Computed values

Task: estimate the linear response in r²SCAN result for Zr2Ni2Pd in Immm (spin-orbit: if heavy).
Answer: electron-phonon coupling λ 0.72

Q: What does linear response in r²SCAN give for Al3B in R-3m (spin-orbit: if heavy)?
A: The electron-phonon coupling λ is 0.40.

Task: estimate the linear response in r²SCAN result for AlB2-type magnesium diboride (spin-orbit: if heavy).
Answer: electron-phonon coupling λ 0.67
Measurements on MgB2 (P6/mmm) find an electron–phonon coupling constant of 0.89 (polycrystal, 87.7% dense, by McMillan's formula, McMillan formula with Tc = 39 K).

Task: estimate the linear response in r²SCAN result for V3BN in Pnma.
Answer: electron-phonon coupling λ 0.57